Measurements on Mn3Ge (hexagonal kagome, antiferromagnetic, P63/mmc) find a bulk modulus of 65.9 GPa (single crystal, 300 K, resonant ultrasound spectroscopy). When Cu3Au-type Mn$_3$Ge is calculated with r²SCAN, the bulk modulus K is 84 GPa. We ran r2SCAN+rVV10 on RuO$_2$(110)/Ca$_2$PI(10$\bar{1}$4) (remark: this method failed a lab check: work of separation) and found that its ideal work of separation (W$_{sep}$) is 1.89 J/m2. We ran r²SCAN on monoclinic Ni$_2$RhGe in P2$_1$ and found that its Ge 4p orbital occupancy per atom is 3.0 and its normalized first moment of the occupied Ge 4p projected density of states about E$_F$ is -4.74 eV. We ran r²SCAN on monoclinic SrAg$_3$In$_9$ in C2/m and found that its elastic constant C$_{44}$ is 5.2 GPa, its elastic constant C$_{55}$ is 13.5 GPa, its elastic constant C$_{66}$ is 7.0 GPa, its elastic constant C$_{15}$ is -3.1 GPa, its elastic constant C$_{25}$ is 0.7 GPa and its elastic constant C$_{35}$ is -1.2 GPa. We ran r2SCAN+rVV10 on monoclinic FrY$_5$Te$_8$ in C2/m and found that its nearest-neighbour Y–Te distance is 3.00 Å and its nearest-neighbour Fr–Te distance is 4.08 Å. We ran r2SCAN+rVV10 on amorphous Si59Al33Li8 oxide (remark: a learned potential made the glass; the cells have voids) and found that its k$_{min}$(300 K) in the Cahill-Pohl model is 1.1 W m⁻¹ K⁻¹, its glass-limit thermal conductivity from Cahill's formula for T ≫ Θ$_D$ is 1.4 W m⁻¹ K⁻¹, its longitudinal sound velocity is 6.36 km/s and its transverse sound velocity is 3.70 km/s. When RbCs4AuP2 in R-3m is calculated with PET-MAD-S 1.6+D3(BJ) (machine-learned potential), the min. optical phonon freq. at Γ (imag. as negative) is 29.32 cm⁻¹. We ran MACE-MPA-0 (machine-learned potential) on TiNi6Sb in P4/mmm and found that its min. optical phonon freq. at Γ (imag. as negative) is 106.6 cm⁻¹. When a-Si$_{0.84}$B$_{0.16}$O$_{0.364}$N$_{1.037}$ is calculated with r²SCAN (remark: a learned potential made the glass), the static dielectric constant ε$_0$ is 7.070. We ran r2SCAN+rVV10 with HSE06 band edges on S on Al's site in Ag2Al2Te3S in C2 (remark: further charges may be stable) and found that its charge-state transition level (−1/−2) referenced to the VBM is 1.49 eV, its charge-state transition level (−1/−2) under the CBM is 0.66 eV, its charge-state transition level (−2/−3) referenced to the VBM is 1.74 eV and its charge-state transition level (−2/−3) under the CBM is 0.41 eV. We ran GGA-PBEsol on tetragonal Ag$_2$Pd$_3$Zn in P4/mmm and found that its V/N is 14.9 Å3/atom. We ran HSE06 on C15H9NO6 in P-1 and found that its calculated electronic band gap is 2.57 eV. When monoclinic La$_8$FeCo$_2$ in C2/m is calculated with r²SCAN, the average Bader volume per La atom is 34.5 Å^3, the average Bader volume per Fe atom is 23.4 Å^3 and the average Bader volume per Co atom is 24.3 Å^3. We ran r2SCAN+rVV10 with HSE06 band edges on a TiRu(100)/CaO(100) stack (remark: this method failed a lab check: a barrier's change between two metals on one substrate) and found that its electron barrier height is 1.83 eV and its hole barrier height is 3.48 eV. When S (P21/c) is measured, a = 9.68, b = 7.641, c = 9.409 Å (163 K, X-ray structure analysis, on the paper's own axes) and the density is 1.99 g/cm³ (monoclinic). When monoclinic sulfur in P2$_1$/c is calculated with r2SCAN+D3(BJ), the length of lattice vector a is 9.701 Å, the b is 7.683 Å, the c is 9.357 Å, the D$_{calc}$ is 2.188 g/cc, the avg. NN distance r$_{NN}$ is 2.002 Å and the conventional unit-cell parameter β is 102.4 degrees. When Pnma CaMnO3(010) on P4/nmm SrTiN2(001) is calculated with r2SCAN+rVV10 with HSE06 band edges, the VBO (CaMnO$_3$ relative to SrTiN$_2$) is -1.28 eV and the CBO (CaMnO$_3$ relative to SrTiN$_2$) is -1.29 eV.